According to SevenNet-l3i5 (machine-learned potential), tetragonal Pd₂Ni (I4/mmm) (remark: doubtful: it relaxed to a cell whose proportions differ from the given one's by over 8%) has a heat of formation of 0.04 eV atom⁻¹.
According to hybrid DFT (HSE06), orthorhombic Nb₃InN (Cmcm) has a cell volume per atom of 15.8 Å^3/atom.
At the DFT (r2SCAN) level, Sc3SnTe2 (Immm) shows a cell volume per atom of 25.6 Å^3/atom.
At the DFT (r2SCAN) level, VB on 4H-SiC(0001) shows an interfacial energy σ of 3.11 J/m2.
According to r2SCAN+U, rhombohedral NaFeO₃ (R3̄) has a magnetic moment of 0.00 μ_B/atom.
At the hybrid DFT (HSE06) level, tetragonal Mg₁₃Zn₄O₁₇ (I4/m) shows a theoretical Eg of 4.71 eV.
At the DFT (r2SCAN) level, cubic Ba₂BiAlO₆ (Fm3̄m) (remark: without LO-TO splitting) shows an ω_max(Γ) of 680 cm⁻¹.
At the DFT (r2SCAN) level, trigonal Ti₈Al₄CO₃ (P3̄m1) shows an O 2p PDOS per atom integrated over occupied states of 4.9 and an occupied O 2p band centre relative to EF of -7.44 eV.
According to r2SCAN+rVV10 with HSE06 band edges, a C_O center in monoclinic BaSn₂O₂(OH)₂ (P2₁/m) (site 2e at 0.79 0.25 0.71) has an E_ZPL (electron capture, initial charge +2) of 1.96 eV, a Franck–Condon relaxation energy on electron trapping by the +2 charge state of 1.20 eV, a peak emission energy Eem for electron capture at charge +2 (if radiative) of 0.77 eV and a spectral width of the emission at T = 300 K (e⁻ capture, initial q = +2) of 0.61 eV.
At the DD-r2SCANH level, orthorhombic Ca₃CdO₄ (Pmmm) (-1.5% biaxial strain in the (001) plane, other dimensions held) shows a theoretical Eg of 4.98 eV.
According to DFT (r2SCAN), tau-MnAl (P4/mmm) (remark: without LO-TO splitting) has an ω_max(Γ) of 321 cm⁻¹.
According to r2SCAN+rVV10, amorphous Nb₀.₆₈Ti₀.₃₂O₂.₃₄ (remark: a learned potential made the glass) has a mass density ρm of 4.18 g/cm3.
At the DFT (PBEsol) level, orthorhombic Ti₂MnVPt₄ (Cmmm) (remark: doubtful) shows a lowest zone-center optical phonon frequency (negative if imaginary) of 96.88 cm⁻¹.
At the r2SCAN+rVV10 level, Sb(SO4)2 (P-3m1) shows a visible light transmittance of a 10 nm film of 73 %, a width of the hyperbolic frequency range of 0.86 eV and a mean imaginary part of the interband dielectric function from 800 to 2500 nm of 0.00.
According to DFT (r2SCAN), cubic RbBaCoH₆ (F4̄3m) has a Rb 4p PDOS per atom integrated over occupied states of 6.0, a centroid of the occupied Rb 4p PDOS (E_VBM = 0) of -10.14 eV, a Ba 5p PDOS per atom integrated over occupied states of 6.0, a centroid of the occupied Ba 5p PDOS (E_VBM = 0) of -12.39 eV, a Co 3d PDOS per atom integrated over occupied states of 7.9 and a centroid of the occupied Co 3d PDOS (E_VBM = 0) of -0.62 eV.
According to DFT (r2SCAN), orthorhombic LaZn₂In (Cmcm) has a single-crystal elastic constant C44 of 34.9 GPa, a single-crystal elastic constant C55 of 46.4 GPa and a single-crystal elastic constant C66 of 37.4 GPa.
According to r2SCAN+rVV10, rhombohedral TaSe₂ (R3̄m) has an unscreened free-electron (Drude) plasma energy of 4.37 eV, a smallest principal Drude plasma energy ħω_p of 1.69 eV, a first (lowest) plasmon energy of 20.70 eV, a −Re(ε)/Im(ε) at a wavelength of 633 nm of 0.20 and an αs (opaque sample) of 54 %. Measurements on TaSe2 (P63/mmc) find a plasma energy of 0.746 eV (single crystal, along c, polarised reflectivity).
According to DFT (r2SCAN), monoclinic NdTmS₃ (P2₁/m) has an effective electron mass in the b direction of 0.33 mₑ, an electron effective mass at 15° from the a axis of 0.54 mₑ and an effective mass of electrons at an angle of 15° to the normal of the ab plane of 0.58 mₑ.
At the DFT (r2SCAN) level, the 121Sb Mössbauer spectrum of tetragonal Pd₈Sb (I4/mmm) shows a Sb Mössbauer isomer shift with respect to InSb of 1.58 mm/s, a Sb quadrupole interaction eQV_zz of -1.03 mm/s, a principal EFG component Vzz at the Sb site of 2.36 ×10²¹ V/m² and an asymmetry parameter of the electric field gradient at Sb of 0.00.
According to r2SCAN+rVV10, orthorhombic K₃OCl(100) (Pnma) (terminated by 2 K over Cl) (remark: The ionisation energy lies outside the usual range, so it may be wrong) has an outward relaxation of surface K atoms relative to the slab center of -0.38 angstrom.
At the DFT (r2SCAN) level, tetragonal La₂Pd₄GaSb₃ (P4̄m2) shows a cell volume per atom of 22.0 Å^3/atom.
At the DFT (r2SCAN) level, orthorhombic La₂Cu₂Ag (Cmmm) shows a heat of formation of -0.22 eV atom⁻¹.
At the DFT (r2SCAN) level, orthorhombic Tl₂CrO₄ (Pnma) shows an avg. Bader vol. (Tl) of 27.6 Å3, an avg. Bader vol. (Cr) of 7.1 Å3 and an avg. Bader vol. (O) of 15.9 Å3.
According to r2SCAN with HSE06 band edges, interstitial Lu in LuY3O6 (C2) (remark: further charges may be stable) has an unpaired-spin count for q = +3 of 0.00, an unpaired-spin count for q = +2 of 1 and an unpaired-spin count for q = 0 of 1.